r2SCAN meta-GGA gives orthorhombic Mg₃RhGa (Cmcm, No. 63) an orbital-resolved DOS at E_F for Rh 4d (eV⁻¹ per Rh atom) of 0.26, an orbital-resolved DOS at E_F for Ga 4s (eV⁻¹ per Ga atom) of 0.029 and an orbital-resolved DOS at E_F for Ga 4p (eV⁻¹ per Ga atom) of 0.48.
TM gives trigonal Ca₂MgBeSb₂H₂ (P3m1, No. 156) ((2,2) superlattice) a V/N of 19.1 Å³/atom.
r²SCAN+rVV10 with HSE06 band edges predicts that iodine on the arsenic site in rhombohedral Ca₈AsP₃I₄ (R3̄m, No. 166) (remark: further charges may be stable) has a number of unpaired spins in charge state +2 of 0.00 and a number of unpaired spins in charge state +1 of 1.
HSE06 hybrid DFT predicts that Ti6RuPd (Pm-3) has a formation energy per atom of -0.31 eV/atom.
HSE06 + spin-orbit coupling predicts that conduction-band electrons in monoclinic BaP₂ (P2₁/c, No. 14) has a peak τ-scaled power factor σS²/τ at 300 K of 5.8 ×10¹⁰ W/(m K² s), a peak τ-scaled power factor σS²/τ at 600 K of 14 ×10¹⁰ W/(m K² s) and a peak τ-scaled power factor σS²/τ at 900 K of 22 ×10¹⁰ W/(m K² s).
r²SCAN+U predicts that monoclinic NdNiB₅O₁₀ (P2₁/c, No. 14) has a hole mass along the b-axis of 5.8 m₀, a hole mass 7° off the ab-plane normal of 13 m₀ and a valence-band hole effective mass at an angle of 7° to a of 22 m₀.
r2SCAN meta-GGA gives tetragonal Y₅ZnSe₄ (I4/m, No. 87) a V/N of 24.3 Å³/atom.
r2SCAN meta-GGA predicts that tetragonal ScNi₄Ge₂ (P4₂/mnm, No. 136) has a Sc-site V_zz of -0.84 ×10²¹ V/m², a quadrupole asymmetry parameter for scandium of 0.53, a magnitude of C_Q(Sc) of 4.46 MHz, a highest Sc NQR frequency of 0.927 MHz, a Ni-site V_zz of -1.03 ×10²¹ V/m² and a quadrupole asymmetry parameter for nickel of 0.68.
HSE06 hybrid DFT predicts that cubic Fr₂NaSbBr₆ (Fm3̄m, No. 225) has a calculated smallest valence-to-conduction band separation at the same k-point of 3.41 eV, a calculated band gap in the presence of spin-orbit coupling of 3.08 eV and a calculated smallest same-k valence-to-conduction gap with SOC of 3.31 eV.
r2SCAN meta-GGA gives tetragonal Th₂CuC₂ (I4/mmm, No. 139) a ⟨ε_2^inter⟩ (800–2500 nm) of 9.8.
r²SCAN+rVV10 gives rhombohedral Sr₃Ca₃TiS₈ (R3̄m, No. 166) an average electron effective mass of 3.20 m₀.
HSE06 hybrid DFT predicts that C16H14N2O4Zn (P-1) has a calculated band-gap energy of 4.50 eV.
r2SCAN meta-GGA gives monoclinic HfNi₃Si₄ (Pm, No. 6) (remark: doubtful: it includes the strain energy of another functional's geometry) a formation energy per atom of -0.42 eV/atom.
r²SCAN+rVV10 predicts that tetragonal Rb₂CdSnSe₄ (I4̄2m, No. 121) has a Sn-site V_zz of -2.99 ×10²¹ V/m², a quadrupole asymmetry parameter for tin of 0.00, a Se-site V_zz of 29.0 ×10²¹ V/m² and a quadrupole asymmetry parameter for selenium of 0.69.
r²SCAN+rVV10 gives orthorhombic DyYS₂Br₂ (Pmm2, No. 25) a hole mass along the b-axis of 0.24 m₀, a hole effective mass along the a axis of 1.0 m₀ and a m*_h,∥c of 18 m₀.
r2SCAN meta-GGA gives monoclinic Ta₃Mo₅ (P2/m, No. 10) a σ_abs/V for a small spherical nanoparticle in water at λ = 400–700 nm of 10 μm²/μm³ and a σ_abs/V for a small spherical nanoparticle in water at λ = 700–1350 nm of 3.8 μm²/μm³.
r2SCAN meta-GGA predicts that monoclinic Ac₅Ru₂O₁₂ (C2/m, No. 12) has a V/N of 16.6 Å³/atom.
r2SCAN meta-GGA gives monoclinic Sr₃Ta₂O₈ (C2/c, No. 15) a formation energy per atom of -3.24 eV/atom.
r2SCAN meta-GGA gives tetragonal BaTiN₂ (P4/nmm, No. 129) (calculated at 600 K) a cutoff frequency for 50% of the phonon heat transport in 100 nm grains of 97 cm-1 and a cutoff frequency for 90% of the phonon heat transport in 100 nm grains of 488 cm-1.
HISS gives orthorhombic C₁₄H₈Se₂ (Pbca, No. 61) (1 GPa) a calculated smallest direct gap of 3.432 eV and a harmonic average of the effective mass of holes over crystal directions of 1.280 m₀.
r²SCAN and r²SCAN+rVV10 predicts that orthorhombic K₂CuNbSe₄ (Fddd, No. 70) has a maximum polar LO phonon wavenumber of 342 cm-1.
r2SCAN meta-GGA gives BaSrO4 (Cmmm) (+0.5% biaxial strain in the (100) plane) a distance from Sr to its farthest first-shell neighbor of 2.726 Å and an ε_⊥ (normal to the (100) plane) of -0.263 %.
r2SCAN meta-GGA gives HfV2Mo (Immm) a slope of ln(magnetic moment) vs. ln(volume) of 4.45 and a bulk modulus of 125 GPa.
r²SCAN + spin-orbit coupling gives orthorhombic LaFe₂AsN (Cmcm, No. 63) a magnetocrystalline anisotropy constant of 0.81 MJ/m³ and an anisotropy energy E_ani of 0.20 meV per magnetic atom.
r²SCAN+U predicts that o-DyMnO₃ has an electron effective mass along b of 0.70 m₀, an electron effective mass m_e* along the a direction of 3.7 m₀ and a m_e*[001] of 4.0 m₀.
DFT (PBEsol) predicts that the (001) surface of NdP5 (P21/m) (5.2 Å film) (remark: doubtful: the result may owe much to the strain of another method's geometry) has an electronic density of states near the Fermi level (within about 0.2 eV) of 0.563 states/eV per atom.
HSE06 hybrid DFT gives cubic Sr₂AlAsO₆ (Fm3̄m, No. 225) (uniaxial strain ε = -1% along [111]) a calculated band-gap energy of 3.36 eV.
r2SCAN meta-GGA predicts that cubic Li₂AuIn (F4̄3m, No. 216) has a V/N of 17.0 Å³/atom. In the lab, it shows a volume of 16.90 Å³/atom (diffraction).
HSE06 hybrid DFT predicts that Rb2YTe3O12 (R-3m) has a calculated spin-resolved band gap (one channel) of 3.72 eV.
HSE06 hybrid DFT predicts that cubic LaN₂ (Fm3̄m, No. 225) has an electronic density of states near the Fermi level (within about 0.2 eV) of 1.014 states/eV per atom and a mean magnitude of the group velocity on the Fermi surface of 3.952 10⁵ m/s.
r2SCAN meta-GGA predicts that tetragonal Ca₂MgPt₄Ge₃ (P4̄m2, No. 115) (biaxial ε_∥ = -2%, (110) plane) has a unit-cell edge length a of 4.258 Å, a c-axis length of 10.46 Å, a mass density of 9.671 g/cm³, a mean nearest-neighbor separation of 2.619 Å, a d_min(Ge–first shell) of 2.417 Å and a distance from Ge to its farthest first-shell neighbor of 2.582 Å.
r2SCAN meta-GGA predicts that rhombohedral Sc₂FeRu₃ (R3̄m, No. 166) has an average QTAIM charge of Sc of 1.56 e, an average QTAIM charge of Fe of -0.04 e and an average QTAIM charge of Ru of -1.03 e.